Calculated properties

Compound, Space group, System, Functional, Remark, Calculated E_gap [eV], experimental value
Y4BiN3, P63/mmc, -, DFT (r2SCAN), -, 0.00, -
tetragonal Sc₂Cu₃, I4/mmm, -, HISS, -, 0.00, -
orthorhombic Ca₂CoO₄, Immm, -, r2SCAN+U, -, 0.00, -
orthorhombic ordered Mg₀.₅Cd₀.₅Cu₂O₃, Pmm2, -, PBEsol+DMFT, -, 2.23, -
orthorhombic CCl₂F₃I, Cmce, uniaxially strained by -2.4% along [001], r2SCAN+D3(BJ), -, 2.57, -
hexagonal BaCuGa, P6̄m2, same cell size and shape as BaPdGa, hybrid DFT (HSE06), -, 0.00, -
cubic WS₇F₄₈, Im3̄m, -, hybrid DFT (HSE06), -, 6.81, -
orthorhombic Pd₂S₃, Cmcm, -, hybrid DFT (HSE06), -, 1.11, -
LaY3Bi4, Cmmm, -, hybrid DFT (HSE06), -, 0.00, -
monoclinic BeP₂, C2/c, "(001) facet, thickness t = 3.7 Å", DFT (r2SCAN), -, 0.00, -
monoclinic V₂S₅, P2₁/m, "(001) biaxial strain, ε = -0.5%", HSE06+D3(BJ), -, 0.41, -
orthorhombic CaV₂O₆, Pbcn, -, hybrid DFT (HSE06), -, 3.85, -
orthorhombic Ba₂Cu₃S₅, Cmmm, "(001) biaxial strain, ε = +2%", HISS, doubtful: it relaxed to a cell whose proportions differ from the given one's by over 8%, 0.00, -
monoclinic Rb₂CrPu₃O₁₂, C2/m, -, r2SCAN+U, -, 0.97, -
monoclinic Li₃TaO₄, P2/c, -, hybrid DFT (HSE06), -, 6.23, "Li3TaO4 (alloy, Fm-3m): band gap = 4.65 eV"
monoclinic C₈H₂O₄Cl₄, P2₁/c, -, r2SCAN+rVV10, -, 3.33, -